Calculated properties

Crystal, Space group, Case, Theory, Remark, Result, measured
Ba2Pd4BiSb3, P-4m2, -, r2SCAN+rVV10, -, worst-axis ρ0λ 72.5 ×10⁻¹⁶ Ω m², -
cubic ordered In0.25Al0.75Sb, "P-43m, #215", -, r2SCAN+rVV10, -, mass per unit volume 4.66 g/cm^3; formation energy with respect to competing phases 6 meV per atom; cohesive energy (E_coh) 3.36 eV per atom, -
bixbyite Y2O3, -, substitutional calcium impurity at the yttrium site adjacent to an yttrium monovacancy (CaY–VY), r2SCAN, Ca_Y–v_Y(-4) may not be converged, (3-/4-) transition level above the valence band 1.49 eV, -
tetragonal LiNiPdF6, "P4_2nm, #102", -, r2SCAN+U, -, conduction-band effective mass 9.40 m_0, -
Ag3VS3Se, R3m, -, PET-OMat-S (machine-learned potential), -, lowest optical phonon frequency at Γ (imaginary shown as negative) 40.30 cm⁻¹; mean phonon thermal conductivity κph at a temperature of 300 K 1.435 W/(m K); κ_lat ⊥ c at room temperature 1.390 W/(m K); c-axis κ_lat at room temperature 1.526 W/(m K); directionally averaged lattice thermal conductivity at room temperature without isotope scattering 1.437 W/(m K), -
Sr3Sb4S9, Pna21, -, r2SCAN+rVV10, -, Sb 5s orbital occupancy per atom 1.8; mean energy of the filled antimony 5s states measured from the valence band edge -8.26 eV; Sb 5p orbital occupancy per atom 2.4; S 3p orbital occupancy per atom 4.9; mean energy of the filled sulfur 3p states measured from the valence band edge -2.38 eV, -
cubic CaZn2Sn, "Fm-3m, #225", -, r2SCAN+rVV10, doubtful, average electron speed at the Fermi level 7.015 10⁵ m/s, -
monoclinic YMgB5O10, "P2_1/c, #14", -, r2SCAN, -, conduction-band effective mass 1.90 m_0, -
monoclinic ordered Cd0.8Hg0.2O, "C2/m, #12", -, MACE-MPA-0 (machine-learned potential), -, formation energy from the elements -1.0 eV per atom, -
Pd4Ag2Hg8Cd4S3, P-4m2, -, r2SCAN+rVV10, -, formation energy from the elements -0.3 eV per atom, -
monoclinic YMn2PaO8, "C2, #5", -, r2SCAN+U, -, principal component of the electric field gradient at the yttrium site -12.1 ×10²¹ V/m²; yttrium electric field gradient (EFG) asymmetry parameter 0.12, -
rhombohedral Pb3Cd2S2Se3, "R3m, #160", -, LDA, -, second-order elastic constant C33 94.15 GPa; second-order elastic constant C44 36.14 GPa; Voigt-Reuss-Hill Poisson ratio ν_VRH 0.315; vL (polycrystal) 3.670 km s⁻¹; polycrystalline transverse sound velocity 1.909 km s⁻¹; elastic Debye temperature θD 220.7 K, -
"interface of AlAs1−xSbx (x = 0.25) with In0.25Al0.4375Ga0.3125As, strained to AlAs0.75Sb0.25 (001)", -, -, HSE06 with spin–orbit coupling, -, CBO (In0.25Al0.4375Ga0.3125As relative to AlAs0.75Sb0.25) -0.137 eV; VBO (AlAs0.75Sb0.25 relative to In0.25Al0.4375Ga0.3125As) 0.020 eV; theoretical band gap of AlAs0.75Sb0.25 1.620 eV; theoretical band gap of In0.25Al0.4375Ga0.3125As 1.503 eV, -
hexagonal GeSe, "P6_3/mmc, #194", ε_biax = -2.4% in the (10-10) plane, MACE-MPA-0 (machine-learned potential), -, V/N 23 Å3/atom, unstrained GeSe (Pnma): volume 22.57 Å³/atom (diffraction)
cubic TmSb, "Pm-3m, #221", -, r2SCAN+rVV10, -, lightness (L*) 65; CIELAB a* -8; yellowness (b*) -11; CIELAB chroma C* 14, -
monoclinic Sr2TaN3, "C2/c, #15", -, r2SCAN, -, conduction-band effective mass 1.70 m_0, -